{"compound": "Si16BC14N", "space_group": "Pmm2", "method": "r2SCANh", "theoretical electronic band gap [eV]": 1.63}
{"compound": "Ga₆SnZn", "space_group": "P-1", "method": "r2SCAN", "volume-normalised absorption cross-section of a small spherical particle in water over 400–700 nm [μm²/μm³]": 4.9, "volume-normalised absorption cross-section of a small spherical particle in water over 700–1350 nm [μm²/μm³]": 1.7}
{"compound": "Ge1 S4 Si1", "space_group": "I-4", "system": "Dy substituting for Ge, in the growth that favours it most", "method": "r2SCAN with HSE06 band edges", "remark": "further charges may be stable", "defect formation energy with EF halfway between the VBM and CBM [eV]": 1.82}
{"compound": "Ga₂MgSe₄", "space_group": "R-3m", "method": "M06-SX", "theoretical Eg^dir [eV]": 1.647, "observed": "band gap = 2.2 eV (290 K, optical absorption)"}
{"compound": "CaCuLi₃Te₃", "space_group": "R3m", "method": "a learned potential, harmonic, on a structure that the potential relaxed and DFT didn't", "frequency of the softest zone-centre optic mode with a machine-learning interatomic potential (negative when imaginary) [cm-1]": 42, "maximum phonon frequency at Γ from a machine-learned interatomic potential (no NAC) [cm-1]": 365, "lowest phonon frequency at cell-doubling wavevectors from a machine-learning potential (negative if imaginary) [cm-1]": 29, "most negative phonon frequency (MLIP, 0 if no imaginary modes) [cm-1]": 0, "maximum phonon frequency (machine-learning potential) [cm-1]": 369, "average vibrational frequency calculated with a machine-learned force field [cm-1]": 180}
{"compound": "Co₄Ir", "space_group": "Imma", "method": "r2SCAN", "average net Bader charge per Co atom [e]": 0.21, "average net Bader charge per Ir atom [e]": -0.83}
{"compound": "C12H14N4NiO6", "space_group": "P-1", "method": "r2SCAN+rVV10", "elastic constant C11 [GPa]": 44.1, "elastic constant C12 [GPa]": 16.6, "elastic constant C13 [GPa]": 19.3, "elastic constant C22 [GPa]": 22.4, "elastic constant C23 [GPa]": 12.5, "elastic constant C33 [GPa]": 41.0}
{"compound": "BaCa₃Rh", "space_group": "P6₃/mmc", "method": "r2SCAN", "volume dependence of the magnetic moment, ∂ln m/∂ln V": -1.06, "bulk modulus [GPa]": 15.1}
{"compound": "Pb2MgReO6", "space_group": "Fm-3m", "method": "r2SCAN", "principal EFG component Vzz at the Pb site [×10²¹ V/m²]": 0.00, "principal EFG component Vzz at the Mg site [×10²¹ V/m²]": 0.00, "principal EFG component Vzz at the Re site [×10²¹ V/m²]": 0.00, "principal EFG component Vzz at the O site [×10²¹ V/m²]": 0.89, "O-site field-gradient asymmetry parameter": 0.00, "O NQCC (absolute value) [MHz]": 0.548}
{"compound": "stannite-type CuInSe₄Zn₂", "method": "AFQMC on cohesion (with the RPA's size correction)", "cohesive energy from auxiliary-field quantum Monte Carlo [eV per atom]": 3.156, "proportion of the cohesion energy arising from correlation effects [%]": 43}
{"compound": "CaF₆Pd₂", "space_group": "C2/c", "method": "r2SCAN+SOC", "remark": "The undoped crystal's own electrons and holes change the coefficient by 10 μV/K or more up to 10¹⁹ per cm³ at 900 K, and the second set's often at heavier doping and lower temperature too. Those values hang on the gap, and on giving electrons and holes the same relaxation time. r2SCAN usually makes a gap too narrow. HSE06 gives these bands a gap of 2.71 eV", "undoped conductivity σ divided by scattering time τ at 600 K [×10¹⁸ per Ω m s]": 0.0012, "undoped conductivity σ divided by scattering time τ at 900 K [×10¹⁸ per Ω m s]": 0.040}
{"compound": "Cd₂GeSe₄", "space_group": "I-42m", "system": "neutral missing Se atom (VSe), 35-atom supercell", "method": "DD-RSH-CAM", "theoretical maximum gap around the Fermi energy [eV]": 2.686, "theoretical occupied-unoccupied gap [eV]": 2.686}
{"compound": "H₆PrY₂", "space_group": "Immm", "method": "r2SCANh", "relative mass loss Δm/m0 for the first H₂ release step [%]": 0.62}
{"compound": "AlCu₂GaSe₄", "space_group": "I-42m", "method": "r2SCAN", "F_vib(50 K) [meV/atom]": 31, "F_vib(100 K) [meV/atom]": 27, "F_vib(200 K) [meV/atom]": 7, "F_vib(298 K) [meV/atom]": -24, "F_vib(600 K) [meV/atom]": -162, "F_vib(1000 K) [meV/atom]": -403}
{"compound": "Cs₃F₂O₆ScSi₂", "space_group": "P-3m1", "method": "HSE06", "theoretical lowest direct bandgap [eV]": 5.98}
{"compound": "CaSb3O(PO4)3", "space_group": "P21/m", "method": "HSE06", "theoretical electronic band gap [eV]": 3.23}
{"compound": "Co₂Cu₆Ni₃Pt₅", "space_group": "P1", "system": "41% unlike-species pairs, P1 ordering", "method": "EAM (force field)", "total energy with respect to the P1 configuration with 59% unlike-atom pairs [meV/atom]": 31.71}
{"compound": "BaGe₄O₉", "space_group": "P321", "system": "interstitial Ge (Geᵢ)", "method": "r2SCAN with HSE06 band edges", "remark": "further charges may be stable; The perfect crystal gains by a distortion that a defect or a carrier set off in another calculation, so it is probably unstable at 0 K, and these numbers are for the undistorted form", "photoluminescence linewidth at room temperature for recombination of a conduction-band electron with the defect in charge state +4 [eV]": 0.67}
{"compound": "AsCdPPb", "space_group": "I2₁2₁2₁", "system": "(1+1) SL", "method": "PBEsol", "formation enthalpy [eV per atom]": 0.10}
{"compound": "Sr2SnC3", "space_group": "P-1", "method": "r2SCAN+rVV10", "remark": "the magnetic order is undecided", "magnetic moment per atom [μ_B/atom]": 0.03}
{"compound": "BiO₅SiY", "space_group": "Pbca", "method": "r2SCAN", "electron effective mass along the c axis [m_e]": 0.90, "conduction-band effective mass along a [m_e]": 1.3, "electron effective mass me* along the b direction [m_e]": 1.5}
{"compound": "Al₂Co₂FeHfIr₂", "space_group": "P-4m2", "method": "HSE06", "magnetic moment per atom [μ_B/atom]": 0.75}
{"compound": "AgNa₃O₂", "space_group": "Ibam", "method": "r2SCAN", "elastic constant C11 [GPa]": 107, "elastic constant C12 [GPa]": 37.5, "elastic constant C13 [GPa]": 32.1, "elastic constant C22 [GPa]": 111, "elastic constant C23 [GPa]": 33.8, "elastic constant C33 [GPa]": 102}
{"compound": "BaN₂Si", "space_group": "Cmce", "system": "(010) slab", "method": "r2SCAN", "surface energy γ [J/m2]": 0.52}